Simulation summary

Ta vacancy in Li2TaNbO6 (R3) (in the growth that favours it most) was studied in r2SCAN with HSE06 band edges, where its formation energy with Fermi level in mid gap equals 5.33 eV. In2GeS4 (C2/m, #12) was studied in r2SCAN (remark: has imaginary modes; without LO-TO splitting), where its highest zone-center phonon frequency equals 306 cm⁻¹. Within r2SCAN, Ba3TiMoO8 (R3m, #160) is found to have an energy above hull of 21 meV/atom, a cohesive energy of 6.04 eV/atom and a density of 5.20 g/cm³. Within PET-OMAD-S (machine-learned potential), TaTi3CN (Imm2, #44) (remark: without LO-TO splitting) is found to have a highest zone-center phonon frequency of 731 cm⁻¹. Within r2SCAN and r2SCAN+rVV10, HfTiS6 (Pm, #6) is found to have a highest polar longitudinal frequency of 575 cm-1. Within r2SCAN+rVV10 with HSE06 band edges, a cubic CsBr(110)/hexagonal GdInO3(10-10) heterostructure (remark: 4f levels left out) is found to have a valence offset (film less substrate) of -0.04 eV and a conduction offset (film less substrate) of 1.98 eV. InGeF3 (Cm, #8) was studied in r2SCAN+rVV10, where its energy above hull equals 231 meV/atom, its cohesive energy equals 3.91 eV/atom and its density equals 4.15 g/cm³. Ti2MnIr2CuGa2 (P-4m2) was studied in r2SCAN, where its highest NQR line (Mn) equals 1.38 MHz, its field gradient Vzz (Cu) equals 3.97 ×10²¹ V/m², its field gradient's asymmetry (Cu) equals 0.00, its quadrupole coupling size (Cu) equals 21.1 MHz and its highest NQR line (Cu) equals 10.6 MHz. NiCoRhO4 (P4122) (at 600 K) was studied in r2SCAN+U, where its frequency below which heat is carried (50%) equals 68 cm-1 and its frequency below which heat is carried (90%) equals 142 cm-1. Within r2SCAN+rVV10, C22H34Al2N2 (P-1, #2) is found to have an electrons per atom (filled shells, N 2p) of 3.5, a band centre from the valence band top (filled shells, N 2p) of -4.65 eV, an electrons per atom (filled shells, H 1s) of 0.8, a band centre from the valence band top (filled shells, H 1s) of -5.55 eV, an electrons per atom (filled shells, Al 3p) of 1.3 and a band centre from the valence band top (filled shells, Al 3p) of -3.05 eV. Within r2SCAN, Mn5SiP2 (Immm, #71) is found to have a volume of 13.6 Å³ per atom. Within r2SCAN, Sc4Ir3Zn (01-12) (R-3m, #166) (terminated by a half layer of Ir, with 2 Sc beneath) is found to have a surface energy of 1.91 J/m². LaNiRu (101) (Imma, #74) (spin-paired calculation) was studied in PBEsol, where its work function equals 2.60 eV. YMgNi2In4 (Amm2, #38) was studied in r2SCAN, where its permittivity at 633 nm (ε1) equals 1.3 and its permittivity at 633 nm (ε2) equals 21. Within r2SCAN, CuInO(PO4) (Pnma, #62) is found to have a bulk modulus of 144 GPa. Y4Hg3Zn (P4/mmm) (at 8 GPa) was studied in MACE-MPA-0 (machine-learned potential), where its lowest optical phonon at the zone centre (negative if imaginary) equals 46.77 cm⁻¹. Within HISS, NbWRu6Si4 (I4/mmm) is found to have a density of states within about 0.4 eV of the Fermi level of 0.322 states/eV per atom and a highest zone-centre vibration of the computed cell of 444.5 cm⁻¹. In the lab, FeIn2S4 (Fd-3m) shows a thermal conductivity of 3.6 W/(m K) (polycrystal, 98% dense, 300 K, PPMS thermal transport option and laser flash). FeIn2S4 (I-42m, #121) (300 K) was studied in r2SCAN+rVV10, where its lattice thermal conductivity equals 7.9 W/(m K), its isotopically pure lattice thermal conductivity equals 7.9 W/(m K), its lattice thermal conductivity in 100 nm grains equals 4.0 W/(m K), its lattice thermal diffusivity equals 5.1 mm²/s, its isochoric heat capacity equals 1.56 MJ/(m³ K) and its heat capacity weighted anharmonic linewidth percent of frequency equals 1.2. Within r2SCAN, BaAl4O7 (Pmn2_1, #31) is found to have a strongest Raman line of 609 cm-1, a strongest Raman line percent of area of 14, a strongest Raman line efficiency of 14 ×10⁻⁹ per cm per sr, a total Raman efficiency of 94 ×10⁻⁹ per cm per sr and a mean electronic permittivity of 2.79. Within r2SCAN+rVV10, melt-quenched amorphous HfLuSiOxNy (Hf:Lu:Si = 55:40:5, O:N = 50:50) (remark: a learned potential made the glass) is found to have a Cahill-Pohl minimum thermal conductivity at 300 K of 0.84 W/(m K), a Cahill-Pohl minimum thermal conductivity at high temperature of 0.91 W/(m K), a longitudinal speed of sound of 4.57 km/s and a transverse speed of sound of 2.42 km/s. Mn2Ta2O7 (C2/m, #12) was studied in r2SCAN+U, where its shear modulus equals 31.4 GPa, its Young's modulus equals 85.6 GPa, its Poisson ratio equals 0.36, its density equals 6.15 g/cm³, its hydrostatic bulk modulus equals 90.4 GPa and its universal anisotropy index equals 1.2. Within r2SCAN, La8Au2C (C2/m, #12) is found to have a mean Bader charge (La) of 0.72 e, a mean Bader charge (Au) of -1.87 e and a mean Bader charge (C) of -2.02 e. Within r2SCAN, MgTiCu4Al2 (P4/mmm, #123) is found to have an electrons per atom (filled shells, Ti 3d) of 3.1, a band centre from the Fermi level (filled shells, Ti 3d) of -2.09 eV, an electrons per atom (filled shells, Cu 3d) of 9.7, a band centre from the Fermi level (filled shells, Cu 3d) of -3.80 eV, an electrons per atom (filled shells, Al 3p) of 3.1 and a band centre from the Fermi level (filled shells, Al 3p) of -3.47 eV. BaGaSbO5 (C2/c, #15) was studied in r2SCAN, where its mean Bader basin volume (Ba) equals 22.9 Å³, its mean Bader basin volume (Ga) equals 9.1 Å³, its mean Bader basin volume (Sb) equals 8.9 Å³ and its mean Bader basin volume (O) equals 14.6 Å³. Within r2SCAN+rVV10, the (110) surface of Sc5Sb4Te (I4/m) (ending in half a plane of ScTe over ScSb) is found to have a surface energy of 0.99 J/m². Within r2SCAN, CaIr2In9 (P6/mmm) is found to have a nearest neighbours (Ir–In) of 2.58 Å and a nearest neighbours (Ca–In) of 3.78 Å. Within r2SCAN, Gd3Ir (Pnma, #62) is found to have an electrons per atom (filled shells, Gd 5d) of 2.1, a band centre from the Fermi level (filled shells, Gd 5d) of -1.82 eV, an electrons per atom (filled shells, Gd 4f) of 7.0, a band centre from the Fermi level (filled shells, Gd 4f) of -5.46 eV, an electrons per atom (filled shells, Ir 5d) of 8.0 and a band centre from the Fermi level (filled shells, Ir 5d) of -2.81 eV. Within r2SCAN, Gd5Ru2O12 (C2/m) (at 300 K) is found to have a lattice thermal conductivity (a) of 8.9 W/(m K), a lattice thermal conductivity (b) of 12 W/(m K) and a lattice thermal conductivity (c) of 8.1 W/(m K). TaWTi (Amm2) was studied in EAM (force field), where its lowest optical phonon at the zone centre (negative if imaginary) equals 59.34 cm⁻¹. Within r2SCAN, Sc4PdAu2Zn (R-3m) is found to have an interband ε2 (0.5 eV) of 99, an interband ε2 (0.75 eV) of 35, an interband ε2 (1 eV) of 16, an interband ε2 (1.25 eV) of 9.1, an interband ε2 (1.5 eV) of 8.2 and an interband ε2 (2 eV) of 7.7. Within r2SCAN+rVV10, EuIBr (Pnma) (at 600 K) is found to have a cubic forces at classical thermal displacements percent of harmonic of 28, a four phonon percent of heat carrying phonons scattering of 20 and a tunnelling percent of conductivity of 32. KNaSnF6 (Pna21) was studied in r2SCAN (remark: signs depend on the cell's orientation), where its ions' part of the Pockels coefficient (r51) equals -0.29 pm/V, its ions' part of the Pockels coefficient (r13) equals 0.27 pm/V, its ions' part of the Pockels coefficient (r23) equals 0.21 pm/V, its ions' part of the Pockels coefficient (r42) equals 0.21 pm/V and its ions' part of the Pockels coefficient (r33) equals 0.23 pm/V.